Calculated properties

At the DFT (r2SCAN) level, NbCu3Al [Cmcm] (+1.5% uniaxial strain parallel to [001]) shows a lattice constant a of 4.189 Å, a lattice constant b of 15.24 Å, a lattice constant c of 4.222 Å, a density of 7.652 g/cm³, a mean distance to the nearest neighbour of 2.556 Å and a shortest distance from Nb to its first shell of neighbours of 2.619 Å.

According to r2SCAN+D4, eta′-Cu6Sn5 has a lattice constant a of 10.935 Å, a lattice constant b of 7.242 Å, a lattice constant c of 9.786 Å and a cell angle β of 98.59 degrees. Experiment gives it a = 11.022, b = 7.282, c = 9.827 Å (on the paper's own axes).

At the DFT (r2SCAN) level, alpha-MnMoO4-type chromium vanadate [C2/m] (P = 1.5 GPa) shows a lattice constant a of 9.769 Å, a lattice constant b of 8.813 Å, a lattice constant c of 6.812 Å, a density of 3.967 g/cm³, a mean distance to the nearest neighbour of 1.745 Å and a shortest distance from Cr to its first shell of neighbours of 1.898 Å.

According to r2SCAN+rVV10, NbTi2SSe5 [P3m1] has a lattice constant a of 3.506 Å, a lattice constant c of 18.25 Å, a density of 5.262 g/cm³, a mean distance to the nearest neighbour of 2.539 Å, a shortest distance from Se to its first shell of neighbours of 2.540 Å and a longest distance from Se to its first shell of neighbours of 2.605 Å.

At the DFT (PBEsol) level, NaCrSe2 [P-3m1] shows a lattice constant a of 3.707 Å, a lattice constant c of 6.813 Å, a density of 4.771 g/cm³ and a mean distance to the nearest neighbour of 2.639 Å.

At the r2SCAN+rVV10 level, Mo2SSeTe2 [P3m1] shows a lattice constant a of 3.388 Å, a lattice constant c of 26.87 Å, a density of 6.940 g/cm³ and a mean distance to the nearest neighbour of 2.561 Å.

According to DFT (r2SCAN), TiRuNi3Al3 [Amm2] (+1.6% uniaxial strain along [100]) has a lattice constant a of 4.219 Å, a lattice constant b of 8.414 Å, a lattice constant c of 5.706 Å, a density of 6.656 g/cm³, a mean distance to the nearest neighbour of 2.523 Å and a shortest distance from Ti to its first shell of neighbours of 2.522 Å.

At the B3LYP level, monoclinic lithium carbonate shows a lattice constant a of 8.308 Å, a lattice constant b of 4.969 Å, a lattice constant c of 6.313 Å and a cell angle β of 114.19 degrees. In the lab, Li2CO3 (C2/c) shows a = 8.345, b = 4.975, c = 6.16 Å (4 K, neutron powder diffraction, on the paper's own axes).

According to DFT (r2SCAN), VNi5Cu2 [I4/mmm] ((001) in-plane biaxial strain of +2.4%) has a lattice constant a of 3.642 Å, a lattice constant c of 13.33 Å, a density of 8.855 g/cm³, a mean distance to the nearest neighbour of 2.454 Å, a shortest distance from Ni to its first shell of neighbours of 2.447 Å and a longest distance from Ni to its first shell of neighbours of 2.575 Å.

At the rVV10 level, C22H12N2O2S [P-1] (P = 4 GPa) shows a lattice constant a of 6.567 Å, a lattice constant b of 10.09 Å, a lattice constant c of 10.27 Å, a density of 1.851 g/cm³, a mean distance to the nearest neighbour of 1.204 Å and a shortest distance from O to its first shell of neighbours of 1.455 Å. Experiment gives C22H12N2O2S (P-1) a = 7.175, b = 10.612, c = 10.682 Å (173.1 K, X-ray diffraction, on the paper's own axes).

At the DFT (r2SCAN) level, mercury incorporated on the aluminum sublattice in L21 VNi2Al (1-in-8 replacement) shows a lattice constant a of 5.775 Å, a mean distance from the doped site to its 8 nearest neighbours of 2.648 Å and a change in volume per atom of 1.414 %.

At the hybrid DFT (HSE06) level, Al4P3As [Pmm2] shows a lattice constant a of 3.909 Å, a lattice constant b of 7.818 Å and a lattice constant c of 5.523 Å.